Simulation summary

r²SCAN run on Cu2HgSnTe4 [I-4, #82] finished: formation energy = -0.19 eV/atom
r2SCAN+rVV10 run on Sn6SiO8 [F-43m, #216] finished: density-of-states mass of the electrons = 1.19 mₑ, electron mass in the lightest direction = 0.48 mₑ, electron mass in the heaviest direction = 0.48 mₑ, electrons' distance to the next band at their edge = 1.52 eV, density-of-states mass of the holes = 6.47 mₑ, hole mass in the lightest direction = 1.38 mₑ
PBEsol run on D022 TiAl3, -0.8% uniaxial deformation along [001] finished: theoretical band gap = 0.00 eV; vs expt.: unstrained TiAl3 (phase not stated): band gap = 0 eV (metallic, no gap)
r2SCAN+rVV10 run on KCrO2(AsO4) [P-1, #2] finished: bulk modulus = 38 GPa
r2SCAN+rVV10 run on CoO(OH) [Fdd2, #43] finished: density = 5.66 g/cm³, cohesive energy = 4.54 eV/atom; vs expt.: CoO(OH) (R-3m): density = 4.6 g/cm³
HSEsol run on BiSbSe2Te, 2D sheet, double layer, interlayer rotation 180°, Se at the Sb top site finished: theoretical smallest direct gap = 0.944 eV
SevenNet-l3i5+D3(BJ) (machine-learned potential) run on CdAs2O6 [P-31m, #162] finished: volume = 11.3 Å³/atom; vs expt.: volume = 10.91 Å³/atom (293 K, diffraction)
r²SCAN run on BaFe4S5 [C2/m, #12] finished: density = 3.70 g/cm³, energy above competing phases = 43 meV/atom, cohesive energy = 4.46 eV/atom
r²SCAN run on WCo2Ir4Ga [P4/mmm, #123] finished: density = 17.45 g/cm³, energy above competing phases = 57 meV/atom, cohesive energy = 6.33 eV/atom, states at Fermi level = 0.43 per eV per atom
r2SCAN+rVV10 run on Na4Ti2Se3S3 [P1] finished: formation energy = -1.42 eV/atom
r2SCAN+D4 run on S3Cl [P-1, #2] finished: theoretical band gap = 2.02 eV
r2SCAN+rVV10 run on Cd2AuInTe4 [I-42m, #121] finished: density = 6.46 g/cm³, cohesive energy = 2.76 eV/atom
r2SCAN+rVV10 run on Rb3MoI3Br3 [P63, #173] finished: largest atomic moment = 2.19 μB, magnetisation = 0.00 T, lead of parallel spins over the best other order = -2 meV per magnetic atom
PBEsol run on MoVC2 [R-3m, #166] finished: resistivity times mean free path, ρλ (mean over directions) = 6.001 10⁻¹⁶ Ω m², resistivity times mean free path, ρλ (in the basal plane) = 5.999 10⁻¹⁶ Ω m², resistivity times mean free path, ρλ (along c) = 6.005 10⁻¹⁶ Ω m², Poisson's ratio (Hill average) = 0.254, longitudinal speed of sound in a polycrystal = 9.030 km/s, transverse speed of sound in a polycrystal = 5.186 km/s
HSEsol run on Ni2In-type SrH2 finished: theoretical least direct gap = 3.75 eV, density = 3.72 g/cm³, energy above competing phases = 36 meV/atom; vs expt.: SrH2 (distorted PbCl2 type, Pnma): density = 3.27 g/cm³
r²SCAN run on FeV2Se4 [Pm, #6] finished: largest atomic moment = 3.47 μB, magnetisation = 0.01 T, size of the spin polarisation at Fermi level = 50 %